Simulation summary

BaFe4O7 (P63/m)
functional: r2SCAN+U shifted to the HSE06 gap
index of refraction at 589 nm for light polarized perpendicular to the c-axis: 2.20
refractive index at 589 nm for light polarized along c: 2.15

ZrBrCl2 (Amm2)
functional: r2SCAN+rVV10 shifted to the HSE06 gap
refractive index for 589 nm light polarised parallel to the a-axis: 0.65
RI at 589 nm (along b): 2.00
refractive index at 589 nm for light polarized along c: 1.96

ordered Cd0.5Zn0.5O (P3m1)
functional: r2SCAN shifted to the HSE06 gap
index of refraction at 589 nm for light polarized perpendicular to the c-axis: 2.18
refractive index at 589 nm for light polarized along c: 2.40

CsPbYO3 (P21/m)
functional: r2SCAN+rVV10 shifted to the HSE06 gap
refractive index for 589 nm light polarised at an angle of 17° to the a-axis: 2.03
refractive index at 22° from [001] at a wavelength of 589 nm: 2.12
RI at 589 nm (along b): 2.15

C10H4I2 (P21/c)
functional: r2SCAN+rVV10 shifted to the HSE06 gap
589 nm index of refraction with vibration direction approximately normal to (100): 1.76
RI at 589 nm (along b): 2.24
refractive index at 3° from [001] at a wavelength of 589 nm: 2.50

LiBr3 (R-3m)
functional: r2SCAN+rVV10 shifted to the HSE06 gap
index of refraction at 589 nm for light polarized perpendicular to the c-axis: 1.75
refractive index at 589 nm for light polarized along c: 3.54

Fr4PuO5 (I4)
functional: r2SCAN+rVV10 shifted to the HSE06 gap
index of refraction at 589 nm for light polarized perpendicular to the c-axis: 1.98
refractive index at 589 nm for light polarized along c: 1.90

Sr2AcUO6 (P21/c)
functional: r2SCAN+U shifted to the HSE06 gap
n(589 nm) nearly ⊥ ab: 1.95
RI at 589 nm (along b): 1.97
refractive index for 589 nm light polarised at an angle of 7° to the a-axis: 1.98

C16H6O8Zn2 (C2/c)
functional: r2SCAN+rVV10 shifted to the HSE06 gap
refractive index at 19° from [001] at a wavelength of 589 nm: 1.59
refractive index for 589 nm light polarised at an angle of 36° to the a-axis: 1.88
RI at 589 nm (along b): 2.07

CsCdInBr6 (P312)
functional: r2SCAN+rVV10 shifted to the HSE06 gap
index of refraction at 589 nm for light polarized perpendicular to the c-axis: 1.84
refractive index at 589 nm for light polarized along c: 1.83

BaTa2O6 (Pmma)
functional: r2SCAN shifted to the HSE06 gap
refractive index for 589 nm light polarised parallel to the a-axis: 2.04
RI at 589 nm (along b): 2.21
refractive index at 589 nm for light polarized along c: 2.12

Ca2ScSbO6 (C2/m)
functional: r2SCAN shifted to the HSE06 gap
RI at 589 nm (along b): 1.91
589 nm index of refraction with vibration direction approximately normal to (100): 1.92
refractive index at 3° from [001] at a wavelength of 589 nm: 1.93

B8 BeSe
functional: r2SCAN shifted to the HSE06 gap
index of refraction at 589 nm for light polarized perpendicular to the c-axis: 3.35
refractive index at 589 nm for light polarized along c: 3.52

PbGeS3 (P21/c)
functional: r2SCAN+rVV10 shifted to the HSE06 gap
refractive index for 589 nm light polarised at an angle of 41° to the a-axis: 2.78
refractive index at 25° from [001] at a wavelength of 589 nm: 2.78
RI at 589 nm (along b): 2.85

KSb(NO3)F3 (Pbca)
functional: r2SCAN shifted to the HSE06 gap
refractive index for 589 nm light polarised parallel to the a-axis: 1.65
RI at 589 nm (along b): 1.66
refractive index at 589 nm for light polarized along c: 1.67

chopinite Mg3(PO4)2 (P21/c)
functional: r2SCAN shifted to the HSE06 gap
n(589 nm) nearly ⊥ ab: 1.60
RI at 589 nm (along b): 1.63
refractive index for 589 nm light polarised at an angle of 7° to the a-axis: 1.63
measured: refractive index = 1.559 (farringtonite, at 589 nm, greatest principal value, natural mineral)

KBaOsO4 (I4mm)
functional: r2SCAN shifted to the HSE06 gap
index of refraction at 589 nm for light polarized perpendicular to the c-axis: 3.03
refractive index at 589 nm for light polarized along c: 2.31

H3BO3 (P32)
functional: r2SCAN+rVV10 shifted to the HSE06 gap
index of refraction at 589 nm for light polarized perpendicular to the c-axis: 1.51
refractive index at 589 nm for light polarized along c: 1.39
measured: H3BO3 (sassolite, triclinic, P-1): refractive index = 1.459 (single crystal, at 589 nm, greatest principal value); H3BO3 (P-1): refractive index = 1.459 (at 589 nm, greatest principal value)

Rb2Mg2BiAs (P4mm)
functional: r2SCAN shifted to the HSE06 gap + SOC
index of refraction at 589 nm for light polarized perpendicular to the c-axis: 3.31
refractive index at 589 nm for light polarized along c: 3.20

K2PdC2 (P-3m1)
functional: r2SCAN shifted to the HSE06 gap
index of refraction at 589 nm for light polarized perpendicular to the c-axis: 2.07
refractive index at 589 nm for light polarized along c: 3.47

CoGa2Br6Cl2 (C2/m)
functional: r2SCAN+U+rVV10 shifted to the HSE06 gap
RI at 589 nm (along b): 1.88
refractive index at 19° from [001] at a wavelength of 589 nm: 1.88
refractive index for 589 nm light polarised at an angle of 13° to the a-axis: 1.94

CaAg2NpCl8 (P2/m)
functional: r2SCAN+rVV10 shifted to the HSE06 gap
refractive index for 589 nm light polarised at an angle of 41° to the a-axis: 1.97
RI at 589 nm (along b): 2.04
refractive index at 44° from [001] at a wavelength of 589 nm: 2.34

Li5ScO4 (P2/m)
functional: r2SCAN shifted to the HSE06 gap
refractive index at 38° from [001] at a wavelength of 589 nm: 1.76
RI at 589 nm (along b): 1.78
refractive index for 589 nm light polarised at an angle of 39° to the a-axis: 1.81

KBi3O4I2 (Amm2)
functional: r2SCAN shifted to the HSE06 gap + SOC
refractive index for 589 nm light polarised parallel to the a-axis: 2.76
RI at 589 nm (along b): 2.78
refractive index at 589 nm for light polarized along c: 2.44